Simulation summary

LiY2RuO6 (lithium yttrium ruthenium oxide) (space group C2/m) by HSE -> a-axis lattice constant 9.559 angstrom, b-axis length 5.344 angstrom, lattice constant c 5.364 angstrom, calculated density 5.568 g/cm³, mean nearest-neighbour (NN) spacing 1.994 angstrom, lattice parameter β (conventional cell) 123.8 degrees
La-Cu-Sn compound La3Cu2Sn4 (space group C2/m), (100)-plane biaxial strain: -2% by r²SCAN -> a-axis lattice constant 12.12 angstrom, b-axis length 4.485 angstrom, lattice constant c 8.825 angstrom, calculated density 7.192 g/cm³, mean nearest-neighbour (NN) spacing 2.745 angstrom, shortest La nearest-neighbour distance 3.207 angstrom
Sc2Te3 (scandium sesquitelluride) (space group Fddd), (100)-plane biaxial strain: +1% by HSE -> a-axis lattice constant 8.250 angstrom, b-axis length 11.83 angstrom, lattice constant c 25.03 angstrom, calculated density 5.141 g/cm³, mean nearest-neighbour (NN) spacing 2.905 angstrom, shortest Te nearest-neighbour distance 2.901 angstrom [lab value: Sc2Te3 (Fddd): a = 8.222, b = 11.629, c = 24.608 Å (298 K, diffraction, on the paper's own axes); unstrained Sc2Te3 (phase not stated): density 5.29 g/cm³]
delafossite copper indium oxide by r2SCAN+D4 -> a-axis lattice constant 3.295 angstrom, lattice constant c 17.304 angstrom [lab value: a = 3.29, c = 17.39 Å (3-layer polytype, powder)]